Tables give the ionization energy of iron (Fe) as 7.90 eV. Tables give the ionization energy of holmium (Ho) as 6.02 eV. What is the ionization energy of iodine (I)? It is 10.45 eV. Mercury (Hg)'s ionization energy is 10.44 eV. The ionization energy of samarium (Sm) is 5.64 eV. Yttrium (Y) has an ionization energy of 6.22 eV.